Compound & Space group & Case & Theory & Remark & Result & observed \\
\hline
monoclinic RhNi$_{6}$Ge & C2/m, no. 12 & - & r²SCAN & - & shortest Ni–Ge bond length 2.48 Å; closest Ni–Ni contact distance 2.48 Å; shortest Ni–Rh bond length 2.52 Å & - \\
Sc3CuO & Cmcm & - & r²SCAN & - & net magnetic moment μ 0.00 μB/atom & - \\
orthorhombic InZn$_{5}$La$_{2}$ & Cmcm, no. 63 & - & r²SCAN & - & La 5d projected DOS at the Fermi level (states/eV per La atom) 0.90; La 4f projected DOS at the Fermi level (states/eV per La atom) 0.11; Zn 3d projected DOS at the Fermi level (states/eV per Zn atom) 0.008; In 5s projected DOS at the Fermi level (states/eV per In atom) 0.020; In 5p projected DOS at the Fermi level (states/eV per In atom) 0.65 & - \\
rhombohedral Ga$_{4}$CdAs$_{4}$S & R3m, no. 160 & antisite Ga on the Cd sublattice, in the growth that favours it most & r2SCAN with HSE06 band edges & - & defect formation energy with E$_{F}$ halfway between the VBM and CBM 0.27 eV & - \\
monoclinic Sn$_{2}$BiLiSe$_{4}$ & P2/m, no. 10 & - & r2SCAN+rVV10 & - & average net Bader charge per Li atom 0.90 e; average net Bader charge per Bi atom 1.06 e; average net Bader charge per Sn atom 0.96 e; average net Bader charge per Se atom -0.97 e & - \\
cubic Mg$_{2}$Ba & Fd$\bar{3}$m, no. 227 & - & r²SCAN & - & mean Ba Bader volume 34.1 Å^3; mean Mg Bader volume 34.4 Å^3 & - \\
LiSrPO4 & P61 & - & r²SCAN & - & formation energy -2.93 eV atom⁻¹ & - \\
tetragonal UAsS(100) & P4/nmm, no. 129 & 9.5 Å film & HISS & doubtful: this k-mesh is coarse for a metal & work function 3.54 eV & - \\
tetragonal ordered HgSe$_{0.5}$S$_{0.5}$ & P$\bar{4}$m2, no. 115 & - & r2SCAN+rVV10 & - & shortest Hg–S bond length 2.56 Å; shortest Hg–Se bond length 2.65 Å & - \\
orthorhombic PZO & Pnma, no. 62 & - & r²SCAN & - & effective mass of electrons 0.41 m_e & - \\
Li3AlH6 & P21/c & - & r²SCAN & - & r2SCAN gap without SOC 4.01 eV & - \\
orthorhombic PtIr$_{5}$Rh$_{2}$ & C222, no. 21 & - & r²SCAN & - & calculated bandgap energy 0.00 eV & - \\
hexagonal Zn$_{3}$AuIr$_{2}$Y$_{3}$ & P$\bar{6}$2m, no. 189 & - & r²SCAN & - & spectral width of the hyperbolic regime 0.00 eV; average interband contribution to Im(ε) in the 800–2500 nm range 48 & - \\
tetragonal Zn$_{2}$Zr$_{2}$Mg & P4/mbm, no. 127 & - & r²SCAN & - & formation energy -0.23 eV atom⁻¹ & - \\
Gd2S3-type yttria & - & at 300 K & r²SCAN & - & a-axis lattice thermal conductivity 3.5 W m⁻¹ K⁻¹; b-axis lattice thermal conductivity 5.3 W m⁻¹ K⁻¹; LTC along the c-axis 1.8 W m⁻¹ K⁻¹ & Y2O3 (Ia-3): thermal conductivity 13.5 W/(m K) (approximate value), thermal conductivity 12.8 W/(m K) (295 K) \\
scandium(III) sulfide & - & Bi substitutional on S (3-fold site) in a sheet, 1 in 21 & HSE & doubtful & ionization potential (IP) 5.78 eV & - \\